First-principles data

CeCo2B2N (I4/mmm)
functional: r2SCAN meta-GGA
heat of formation: -0.74 eV/atom

stannite Cu2ZnSnSe4, Va_Cu^{0} center, 32-atom cell
functional: DFT-LDA
calculated ε(lowest unoccupied) − ε(highest occupied): 0.000 eV

Heusler LuPd2In
functional: PET-OMAD-S (machine-learned potential)
bulk modulus B_0: 115 GPa

orthorhombic CaLaPdGa (Amm2), (001) slab
functional: RPBE
nitrogen adsorption energy calculated with the RPBE functional: -1.45 eV

tetragonal Cd3P2 (P4_2/nmc)
functional: r2SCAN+rVV10
bulk modulus B_0: 60 GPa

trigonal Al8P2As3Sb3 (P3m1)
functional: r2SCAN meta-GGA
atomic volume: 24.6 A^3/atom

trigonal Cs2SnF6 (P-3m1)
functional: r2SCAN+rVV10
heat of formation: -3.07 eV/atom

cubic GdCu3Fe4O12 (Im-3)
functional: r2SCAN+U
heat of formation: -1.60 eV/atom

orthorhombic NbCoB (Pnma)
functional: r2SCAN, from the optical spectrum
intraband plasma frequency: 3.40 eV

Mo
functional: GGA-PBE
a: 3.160 angstrom
mass density: 10.10 g/cc
average nearest-neighbor distance ⟨d_NN⟩: 2.737 angstrom
measured: a = 3.147 Å (powder, 298 K, X-ray diffraction), density = 10.2 g/cm³ (cubic)

ZnTe–CdTe mixed crystal with 10% CdTe and P impurities at a density of 10^16.67 cm⁻³ (growth conditions: 700 °C, anion share 0.2)
functional: r2SCAN
log₁₀ of the valence-band hole concentration in cm⁻³: 17.12
decimal logarithm of the solubility in atoms per cubic centimetre: 20.04
dopant supersaturation: -1.22 eV

NiO (P42/mmc)
functional: GGA-PBE
calculated electronic band gap: 0.00 eV
measured: NiO (rocksalt (cubic), Fm-3m): band gap = 4.3 eV

tetragonal KLiSe (P4/nmm), +1.5% biaxial strain in the (110) plane, other dimensions held
functional: PET-MAD-S 1.6 (machine-learned potential)
energy relative to the unstrained structure: 1.990 meV per atom
avg. in-plane stress (+ = tension): 0.847 GPa

Ba2CoSbO6 (P-6m2)
functional: r2SCAN+U
heat of formation: -2.23 eV/atom

CdI2-type MnI2
functional: r2SCAN+rVV10
maximum eigenvalue of the hole effective-mass tensor: 5.43 m_0
energy separation to the next band at the valence band maximum: 0.13 eV
smallest splitting between the lowest and next conduction bands near the conduction band minimum: 0.00 eV
minimum splitting between the top two valence bands near the VBM: 0.00 eV

AuIn2 (Fm-3m)
functional: PET-MAD-S 1.6 (machine-learned potential)
atomic volume: 23.7 A^3/atom
measured: volume = 22.91 Å³/atom (diffraction)